{"compound": "MgTi₂Ir₃", "space_group": "P4/mmm", "method": "r2SCAN meta-GGA", "V/N [A^3/atom]": 15.0}
{"compound": "hcp Mg", "system": "+3% biaxial strain parallel to (0001)", "method": "r2SCAN meta-GGA", "remark": "doubtful: the k-mesh, or the interpolation on it, may be too coarse", "V/N [A^3/atom]": 23.6, "lab value": "unstrained Mg (P63/mmc): volume = 23.24 Å³/atom (diffraction)"}
{"compound": "HPbOI", "space_group": "C2/m", "method": "rVV10", "V/N [A^3/atom]": 22.3, "lab value": "HPbOI (Pnma): volume = 21.56 Å³/atom (diffraction)"}
{"compound": "GeHTe", "space_group": "P1̄", "method": "r2SCAN+rVV10", "V/N [A^3/atom]": 23.6}
{"compound": "InGa₂P₃", "space_group": "Cc", "method": "r2SCAN+rVV10", "V/N [A^3/atom]": 21.7}
{"compound": "Sc₃GaAlN₅", "space_group": "R3m", "system": "+1.5% uniaxial strain parallel to [0001]", "method": "r2SCAN meta-GGA", "V/N [A^3/atom]": 13.1}
{"compound": "Cs₃(AsF₆)F", "space_group": "P4/mbm", "method": "r2SCAN meta-GGA", "V/N [A^3/atom]": 20.5}
{"compound": "Ge₃Si₂C", "space_group": "P3m1", "system": "+3% uniaxial strain parallel to [0001]", "method": "GFN1-xTB (tight binding)", "V/N [A^3/atom]": 20.1}
{"compound": "LiIn", "space_group": "Fd-3m", "method": "LAK", "V/N [A^3/atom]": 21.2, "lab value": "volume = 19.53 Å³/atom (diffraction)"}
{"compound": "Sr₂GeMoO₆", "space_group": "P4/mmm", "method": "r2SCAN+rVV10", "V/N [A^3/atom]": 11.8}
{"compound": "Y₃ScO₆", "space_group": "Ia3̄", "method": "r2SCAN meta-GGA", "V/N [A^3/atom]": 14.2}
{"compound": "LaYCu₂Ge₂", "space_group": "P3̄m1", "method": "r2SCAN meta-GGA", "V/N [A^3/atom]": 20.5}